| Formula | Symmetry | System | Method | Remark | Result | lab value |
|---|---|---|---|---|---|---|
| paracelsian-type SrGa₂Si₂O₈ | - | Li substitutional on Sr (Li_Sr) | r2SCAN with HSE06 band edges | further charges may be stable | no. of unpaired e⁻ (charge 0) 1; no. of unpaired e⁻ (charge -1) 0.00 | - |
| Al₃P₂As | P6₃mc | - | GFN1-xTB (tight binding) | - | G_Hill 34.09 GPa; Hill Young's modulus E_H 87.82 GPa; elastic modulus C11 119.7 GPa; elastic modulus C12 51.54 GPa; elastic modulus C13 35.38 GPa; elastic modulus C33 137.6 GPa | - |
| Zn₂NiTeO₆ | C2/c | - | r2SCAN+U | has imaginary modes; without LO-TO splitting | highest Γ-point phonon frequency 722 cm-1 | - |
| NbRu2Au | P4/mmm | - | DFT (r2SCAN) | - | R at λ = 450 nm 65 %; R at λ = 550 nm 66 %; R at λ = 633 nm 66 %; R at λ = 650 nm 66 % | - |
| CsRbK₂ZnAs₂ | R3m | - | DFT-PBEsol | - | mean atomic volume 38.9 Å³/atom | - |
| PbHg₂ZnTe₄ | R3m | - | hybrid DFT (HSE06) | - | theoretical minimum direct band gap 0.896 eV | - |
| Cr₂SnTeO₈ (010) | Cmmm | outermost layer 2 O, subsurface Cr₂SnTeO₄ | r2SCAN+U | - | isotropic part of the surface stress tensor (positive for tension) 1.3 N/m | - |
| SrY2GeN4 | Cmcm | holes | r2SCAN + SOC | - | Seebeck coefficient S at T = 900 K and doping concentration 1e+18 cm⁻³ 776 μV K⁻¹; Seebeck coefficient S at T = 900 K and doping concentration 1e+19 cm⁻³ 580 μV K⁻¹; Seebeck coefficient S at T = 900 K and doping concentration 1e+20 cm⁻³ 382 μV K⁻¹; Seebeck coefficient S at T = 900 K and doping concentration 1e+21 cm⁻³ 188 μV K⁻¹ | - |
| RbCe(SO4)2·H2O | P21/c | - | hybrid DFT (HSE06) | - | theoretical bandgap energy 4.80 eV | - |
| pseudobrookite-type Ga₂TiO₅ (043) | - | - | DFT (r2SCAN) | - | E_surf 1.01 J/m^2 | - |
| orthorhombic strontium zirconate (010) | Pnma | outermost layer SrO, subsurface O, from the bulk band edges | hybrid DFT (HSE06) | - | CBM depth below vacuum -0.25 eV | - |
| Y₃Ni₆Al₂ | Im-3m | - | DFT (r2SCAN) | - | 4d-projected electron count per Y site in the occupied bands 2.2; barycentre of the filled part of the Y 4d band referenced to the Fermi energy -2.38 eV; 3d-projected electron count per Ni site in the occupied bands 8.9; barycentre of the filled part of the Ni 3d band referenced to the Fermi energy -2.01 eV; 3p-projected electron count per Al site in the occupied bands 2.4; barycentre of the filled part of the Al 3p band referenced to the Fermi energy -3.13 eV | - |
| L21 NbCo₂Al | - | - | hybrid DFT (HSE06) | - | N(E) within ~0.2 eV of E_F 0.169 states/eV per atom; spin polarization ratio near the Fermi energy 60.12 %; maximum atom-resolved spin moment 1.356 Bohr magnetons | ordered moment = 0.67 μB (for Co) |
| ScMnPb | Pnma | - | PET-OMat-S (machine-learned potential) | - | lowest zone-center optical phonon frequency (negative if imaginary) 46.84 cm-1 | - |
| ScO₂ (scandium dioxide) | C2/m | +2.4% biaxial strain in the (001) plane | TASK | - | harmonic average of the effective mass of holes over crystal directions 1.645 mₑ | - |
| cobalt(0001) on a zinc gallate (001) (spinel structure) substrate | - | - | r2SCAN+rVV10 | this method failed a lab check: a work of adhesion's change between two substrates | interfacial work of separation 1.38 J/m^2; W_ad (capped at 2γ_metal) 1.38 J/m^2; wetting angle θ 117 ° | - |
| ordered Sc₀.₈₇₅Al₀.₁₂₅N | I4/mmm | - | SevenNet-l3i5+D3(BJ) (machine-learned potential) | - | enthalpy of formation -1.98 eV per atom | - |
| alpha-cadmium diphosphide | - | -1.5% uniaxial strain along [010], other dimensions held | DFT-PBEsol | without LO-TO splitting | highest Γ-point phonon frequency 465 cm-1 | unstrained CdP2 (P43212): highest zone-centre phonon = 465.7 cm⁻¹ (single crystal, infrared reflectance) |
| Ag4LiI5 | R-3m | - | MACE-MPA-0 (machine-learned potential) | - | G_Hill 9.96 GPa; Hill Young's modulus E_H 26.83 GPa; elastic modulus C11 42.72 GPa; elastic modulus C12 22.70 GPa; elastic modulus C13 22.39 GPa; elastic modulus C33 43.13 GPa | - |
| CrThN₂ | P4/mmm | - | DFT (r2SCAN) | - | B_0 188 GPa | - |
| Cs₃AgSe₂ | R-3c | - | r2SCAN+rVV10 | - | distance to the convex hull 0.0 meV per atom; crystal binding energy relative to isolated atoms 2.89 eV per atom; crystallographic density D_x 4.22 g cm⁻³ | - |
| Hf2MnIn | P4/mmm | - | DFT (r2SCAN) | - | mean atomic volume 18.4 Å³/atom | - |
| Cs₂KCoF₆ | Immm | - | r2SCAN+U | - | ⟨μ_spin(Co)⟩ including induced moments 4 Bohr magnetons | - |
| aluminum(111) on a Si-terminated lanthanum oxyorthosilicate (010) (X1 oxyorthosilicate structure) substrate | - | - | r2SCAN+rVV10 | - | interface spacing 2.08 Å | - |
| NaPrSnSe₃ (001) | Imm2 | - | r2SCAN+rVV10 | may be polar | E_surf 0.47 J/m^2 | - |
| Au₅Cu₃ | I4mm | - | EAM (force field) | - | mean atomic volume 15.1 Å³/atom | - |
| SrTa₄O₁₁ (11-20) | P6₃22 | outermost layer 2 O, subsurface a half-occupied layer of O, 2 Ta, TaO₂ and 2 O, from the bulk band edges | hybrid DFT (HSE06) | - | surface ionization energy 8.88 eV | - |
| monoclinic zirconia | - | vacancy-mediated Cl diffusion on the O sublattice, +1 charge state | RPA+ on HSE06's orbitals | At the highest saddle the closed shell isn't the lowest electronic state; this method missed its lab check | activation energy for migration in the (1 0 0) plane 2.62 eV | - |
| Na₇SBr₂ (001) | P4/mmm | - | r2SCAN+rVV10 | - | E_surf 0.05 J/m^2 | - |
| CaSO₄ (calcium sulfate) | I4₁/amd | - | DFT-PBEsol | - | G_Hill 34.40 GPa; Hill Young's modulus E_H 90.01 GPa; elastic modulus C11 142.2 GPa; elastic modulus C12 13.76 GPa; elastic modulus C13 51.21 GPa | CaSO4 (anhydrite, Cmcm): shear modulus = 29.1 GPa (isotropic polycrystal average), Young's modulus = 87 GPa |
| SrIr2SiAs | I4mm | - | DFT (r2SCAN) | - | L* 72; CIELAB a* (+ red, − green) 3; b* 6; chroma in the CIE L*a*b* colour space 7 | - |
| BaBeAsH | P4/nmm | - | DFT (r2SCAN) | - | distance to the convex hull 102 meV per atom; crystal binding energy relative to isolated atoms 3.49 eV per atom; crystallographic density D_x 4.77 g cm⁻³ | - |